First-principles data

We ran AM05 on Hg₄SeTe₃ (R3m) (uniaxial ε_[0001] = +1%, ε_⊥ = 0) and found that its energy relative to the unstrained cell is 0.661 meV/atom and its uniaxial stress, positive in tension is 0.698 GPa.

When Al₄Sb₃As (P4̄3m) is calculated with PET-OMAD-S (machine-learned potential), the longitudinal speed of sound in a polycrystal is 4.790 km/s, the transverse speed of sound in a polycrystal is 2.711 km/s and the elastic Debye temperature is 297.5 K.

We ran vdW-DF on NiSi2 (Fm-3m) (-2.25% uniaxial strain along [001], other dimensions held) and found that its density of states within about 0.2 eV of the Fermi level is 0.304 states/eV per atom, its mean Fermi velocity is 7.117 10⁵ m/s, its energy relative to the unstrained cell is 3.171 meV/atom and its uniaxial stress, positive in tension is -3.293 GPa.

We ran r2SCAN on cesium manganese tribromide (P6₃/mmc) and found that its computed band gap is 3.32 eV.

We ran PBE on CrTi₂O₆ (C2/c) and found that its volume is 11.3 Å³/atom.

When BiICl2 (C2/m) is calculated with r2SCAN, the electron effective mass is 0.73 m_e.

When LaB2O4Cl (C2) is calculated with PBEsol, the formation energy is -2.77 eV/atom.

We ran r2SCAN on SrPb₂S₃ (P3̄m1) and found that its formation energy is -1.26 eV/atom.

We ran r2SCAN on BaGaH₅ (P2₁2₁2) and found that its magnetic moment is 0.00 μB/atom.

We ran GW (G0W0@PBE) on antifluorite disodium selenide (+0.5% equibiaxial strain in (111)) and found that its computed band gap is 3.52 eV.

When rock-salt YS (Fm-3m) is calculated with PBEsol, the coherence length without defects is 305 nm, the product of λ and the phonons' mean square energy is 230 meV², the spread of the superconducting gap over the Fermi surface is 60 %, the London penetration depth without defects is 36 nm and the logarithmic mean energy of the phonons that couple is 15.9 meV.

When PdTiTeO6 (P312) is calculated with r2SCAN, the largest atomic moment is 1.35 μB, the magnetisation is 0.00 T and the lead of parallel spins over the best other order is -32.1 meV per magnetic atom.

We ran r2SCAN+U on KNiBO3 (P213) and found that its density is 3.30 g/cm³ and its energy above competing phases is 70 meV/atom.

When EuCuP (P63/mmc) is calculated with r2SCAN, the largest atomic moment is 6.79 μB, the magnetisation is 1.40 T, the size of the spin polarisation at Fermi level is 96 % and the lead of parallel spins over the best other order is 37 meV per magnetic atom.

When Sc4Ni2InSi4 (C2/m) is calculated with r2SCAN, the volume is 16.5 Å³/atom.

When Sc₂BGe₂ (I4/mmm) is calculated with PBEsol, the density of states within about 0.2 eV of the Fermi level is 0.568 states/eV per atom.

We ran HSE06 on TlAuBr₂ (I4/mcm) and found that its computed band gap is 1.92 eV.

We ran PBEsol on NbW₃ (Fm3̄m) and found that its density of states within about 0.4 eV of the Fermi level is 0.414 states/eV per atom, its shear modulus (Hill average) is 131.1 GPa, its Young's modulus (Hill average) is 341.9 GPa, its highest zone-centre vibration of the computed cell is 247.0 cm⁻¹, its energy of mixing from Nb and W in the Im-3m structure is -67.55 meV/atom and its Poisson's ratio (Hill average) is 0.304.

Experiment gives Cr3Ga (Pm-3n) a = 4.65 Å (A15). When Cr₃Ga (Pm3̄n) is calculated with PBEsol, the density is 8.042 g/cm³, the mean distance to the nearest neighbour is 2.334 Å, the lattice constant a is 4.534 Å and the mean distance from the Ga site to its 12 nearest neighbours is 2.535 Å.

When NbIr (Pmma) is calculated with r2SCAN, the magnetic moment is 0.00 μB/atom.

In experiments on SiS2 (I-42d), the volume is 21.34 Å³/atom (diffraction). When tetragonal SiS2 (I-42d) is calculated with r2SCAN, the volume is 22.4 Å³/atom.

We ran r2SCAN on GdTl₈Ge (Cmcm) (remark: the magnetic order is undecided) and found that its magnetic moment is 0.73 μB/atom.

We ran PET-OMAD-S (machine-learned potential) on sulvanite Cu3NbTe4 (P-43m) and found that its shear modulus (Hill average) is 17.95 GPa, its Young's modulus (Hill average) is 45.84 GPa, its elastic constant C11 is 60.05 GPa, its elastic constant C12 is 21.27 GPa, its elastic constant C44 is 17.05 GPa and its Poisson's ratio (Hill average) is 0.277.

When TiP₂Se₃S₃ (R3) is calculated with r2SCAN, the density is 3.20 g/cm³, the energy above competing phases is 13 meV/atom and the cohesive energy is 3.70 eV/atom.

We ran PBE on CrO₂Cl₂ (Fmm2) and found that its density is 1.57 g/cm³, its energy above competing phases is -61 meV/atom and its cohesive energy is 3.93 eV/atom.

When CsCaAlF6 (F-43m) is calculated with r2SCAN, the density is 3.64 g/cm³, the energy above competing phases is 78 meV/atom and the cohesive energy is 5.07 eV/atom.

We ran r2SCAN on SrPtRh2O6 (Cmcm) (temperature: 300) and found that its lattice thermal conductivity in its best direction at 300 K by the Boltzmann equation in r2SCAN is 31.14 W/(m K), its lattice thermal conductivity in r2SCAN at 300 K in the worst direction is 4.22 W/(m K), its ratio of the lattice thermal conductivity in r2SCAN at 300 K in the best direction to that in the worst is 7.4, its mean lattice thermal conductivity with one isotope of each element at 300 K by the Boltzmann equation in r2SCAN is 21.09 W/(m K), its mean width of the phonons, as a share of their frequency, in r2SCAN at 300 K is 0.6 % and its share of the lattice thermal conductivity that is tunnelling between modes at 300 K by the Boltzmann equation in r2SCAN is 1 %.

We ran r2SCAN on MgZr3Fe8 (R3m) and found that its volume is 14.6 Å³/atom.

We ran r2SCAN on BaSr₃Sb₂O (I4mm) and found that its density is 4.87 g/cm³ and its cohesive energy is 4.04 eV/atom.

Measurements on unstrained SiC (3C, F-43m) find a Debye temperature of 1200 K. Measurements on unstrained SiC (cubic, F-43m) find a longitudinal speed of sound of 11.2 km/s. Measurements on unstrained SiC (phase not stated) find a transverse speed of sound of 7.49 km/s. We ran PBEsol on 3C-carborundum (F4̄3m) (uniaxially strained by +3% along [111]) and found that its longitudinal speed of sound in a polycrystal is 11.87 km/s, its transverse speed of sound in a polycrystal is 7.604 km/s and its elastic Debye temperature is 1133 K.

We ran r2SCAN on Mg₃Sc₂Ge₃O₁₂ (Ia3̄d) and found that its computed band gap is 4.22 eV.

We ran r2SCAN+rVV10 on Pt₂CuZn (I4/mmm) and found that its magnetic moment is 0.00 μB/atom.